Simulation summary

At the r2SCAN level, Ti3Mn4Ga [P4/mmm] shows an ωp of 3.67 eV, a root mean square (RMS) electron velocity on the Fermi surface of 2.84 ×10⁵ m/s, a bulk resistivity × electron mean free path of 11.5 ×10⁻¹⁶ Ω m², an ωp,min of 0.66 eV, a largest principal plasma frequency of 4.47 eV and a ρ × λ (best axis) of 7.84 ×10⁻¹⁶ Ω m². According to r2SCAN+U, YCrUO₆ [P-31c, #163] has an abs(m_spin) on Cr (SOC) of 2.39 μ_B. According to r2SCAN, Ag₂PSe₄ [Cmcm, #63] has a CIELAB lightness L* of 56, a CIELAB red-green coordinate a* of -3, a CIELAB b* of -8 and a C* (CIELAB color) of 9. According to MACE-MPA-0 (machine-learned potential), Sr₂LaNbO₆ [C2/m, #12] has a volume per atom of 15.6 Å^3/atom. At the r2SCAN level, Y₂GeAs₃ [P-3m1, #164] shows a formation energy from the elements of -0.97 eV/atom. According to HSE06 with spin–orbit coupling, electrons in chalcopyrite LiAlTe₂ has a maximum power factor divided by relaxation time at 300 K with a Seebeck coefficient magnitude of at least 100 μV/K of 8.7 ×10¹⁰ W/(m K² s) and a maximum power factor divided by relaxation time at 600 K with a Seebeck coefficient magnitude of at least 100 μV/K of 37 ×10¹⁰ W/(m K² s). At the r2SCAN level, Sc3RhGaAl2Sn2 [Amm2] shows an interband ε2 at 0.5 eV of 16, an interband ε2 at 0.75 eV of 14, an interband ε2 at 1 eV of 20, an interband ε2 at 1.25 eV of 19, an interband ε2 at 1.5 eV of 21 and an interband ε2 at 2 eV of 19. At the HSE06 level, Si on C's site next to Sn on C's site in C [Fd-3m] (remark: shallow levels aren't counted) shows a highest thermodynamically stable charge state of 2 e. At the r2SCAN level, BaBiVO5 [P-1] shows an electronic dielectric constant of 3.98, an ionic contribution to the dielectric constant of 11.2, a refractive index (RI) of 1.99, a birefringence magnitude of 0.204, a reflectance in the transparent region below the gap of 0.110 and an electronic polarisability of 16.4 Å³ per formula unit. At the r2SCAN+rVV10 level, Ga2AlTe3 [C2/m] shows a zz component of the Al electric-field-gradient tensor in its principal axis system of -2.37 ×10²¹ V/m², an electric field gradient asymmetry η at the aluminum nucleus of 0.23, an Al quadrupolar coupling constant CQ (absolute value) of 8.38 MHz and a highest-frequency Al NQR line of 2.49 MHz. According to HSE06+D3(BJ), Hf₂H₄Se₃S [Cm, #8] has a calculated bandgap energy of 1.23 eV. At the r2SCAN level, LaY₃Mg₂ [P4/mmm, #123] shows a resistivity–mean free path product along the worst axis of 27.7 ×10⁻¹⁶ Ω m² and a transport spin polarization Pt of -5 %. According to PBEsol, BaCaZnP₂ [Cmc2₁, #36] has a compression modulus of 53 GPa. At the r2SCAN level, the (010) facet of NbP₂ [C2/m, #12] (t_film = 8.1 Å) (remark: doubtful) shows an E_vac − EF of 4.53 eV. At the r2SCAN level, TiMo₃As₄ [Pm, #6] shows a C44 of 72.1 GPa, a C55 of 126 GPa, a C66 of 137 GPa, a C15 of -5.6 GPa, a C25 of -0.8 GPa and a C35 of 2.7 GPa. According to r2SCAN, Hf₂Zr₃In₃ [Immm, #71] has a 5d-projected local density of states at the Fermi level per eV per hafnium atom of 0.90, a 4d-projected local density of states at the Fermi level per eV per zirconium atom of 0.99, a 5s-projected local density of states at the Fermi level per eV per indium atom of 0.011 and a 5p-projected local density of states at the Fermi level per eV per indium atom of 0.18. According to r2SCAN, Zn₃ScGaO₆ [R3m, #160] has a largest linear electro-optic coefficient of 0.68 pm/V, a (n³r)_max of 5.52 pm/V and a max. EO figure of merit n³r/εr (εr parallel to the field) of 0.45 pm/V. At the r2SCAN+U level, CrGeMoO6 [P42nm] shows a ⟨q_Bader⟩(Cr) of 1.94 e, a ⟨q_Bader⟩(Ge) of 2.56 e, a ⟨q_Bader⟩(Mo) of 2.70 e and a ⟨q_Bader⟩(O) of -1.20 e. At the PBEsol level, Hg2SnSiBi4 [I-4] (remark: without LO-TO splitting) shows a highest Γ-point phonon frequency of 275 cm⁻¹. According to PBEsol, MgTe [P42/mnm] (at 1 GPa) has a volume per atom of 33.8 Å^3/atom. When MgTe (P63mc) at ambient pressure is measured, the volume is 32.42 Å³/atom (diffraction). According to r2SCAN, NiAlS2 [I212121] (at 300 K) has a cubic anharmonic force as a percentage of the harmonic force at classical thermal displacements of 20, a 100 × τ_4ph⁻¹/τ_total⁻¹ for heat-carrying modes of 10 and a percentage of lattice thermal conductivity from wave-like tunnelling of 3. According to r2SCAN+rVV10, Cs2LiVS4 [Fddd] has a vibrational Helmholtz energy A_vib at 50 K of 37 meV per atom, a vibrational Helmholtz energy A_vib at 100 K of 31 meV per atom, a vibrational Helmholtz energy A_vib at 200 K of 9 meV per atom, a vibrational Helmholtz energy A_vib at 298 K of -24 meV per atom, a vibrational Helmholtz energy A_vib at 600 K of -163 meV per atom and a vibrational Helmholtz energy A_vib at 1000 K of -407 meV per atom. At the HSE06 level, Heusler HfPd₂Sn ((001) plane strained biaxially by -0.8%) shows a calculated bandgap energy of 0.00 eV. At the r2SCAN with HSE06 band edges level, tin-site antimony in NaSn₂(PO₄)₃ [R-3c, #167] (at the chemical potential limit most favorable to the defect) shows a formation energy (charge +1, Fermi level at VBM) of -2.64 eV and a formation energy (charge -1, Fermi level at VBM) of 4.19 eV. At the SG4 level, Ba₂Sr₂SO₃ [I4/mmm, #139] shows a ⟨ε∞⟩ of 4.505 and a static refractive index n(0) averaged over directions of 2.123. At the r2SCAN level, Ba3ZnAl4 [Pmmn] shows an unscreened Drude ħω_p of 2.04 eV, a smallest principal value of unscreened ħω_p of 1.02 eV, a ħω of the lowest plasmon of 10.05 eV, a percentage of solar radiation absorbed by an opaque slab of 49 %, a visible light transmission (VLT) through a 10 nm film of 25 % and a spectral width of the hyperbolic regime of 0.00 eV. At the r2SCAN level, Ce₅CmN₆ [C2/m, #12] shows a number of electrons in occupied 5f states per curium atom of 7.1, an occupied Cm 5f band center relative to the Fermi level of -2.88 eV, a N 2p orbital occupancy per atom of 3.9 and a band center ε_2p − EF of occupied N states of -2.88 eV. At the r2SCAN level, VPt₃ [Pm-3m, #221] shows a magnetisation μ0M of 0.27 T and a spin polarisation at the Fermi level of 62 %. Measurements on it find a saturation moment per atom of 0.0253 μB (Cu3Au type, atomically ordered). At the r2SCAN+rVV10 level, ordered Zr₀.₅Ti₀.₅S₃ [Pm, #6] (absolute temperature 300 K) shows a median group velocity of heat-carrying phonons along the direction of lowest thermal conductivity of 2.1 km/s and a τ_median of heat carriers along the axis of smallest κ of 58 ps. At the LDA level, CaMnCr₄Se₈ [F-43m, #216] (uniaxial strain ∥ [111]: +1%) shows a net spin moment of 1.21 μB per atom. At the PBEsol level, Mg₄HgPbSe₄Te₂ [Cm, #8] ((010) plane strained biaxially by +1.5%) shows a calculated bandgap energy of 0.91 eV. At the r2SCAN+rVV10 level, Pm-3m LaB6(111) on P63/m Ba4Ta2O9(0001) shows a smallest cross-interface atomic separation of 2.36 Å and an interfacial dipole of 2.89 eV.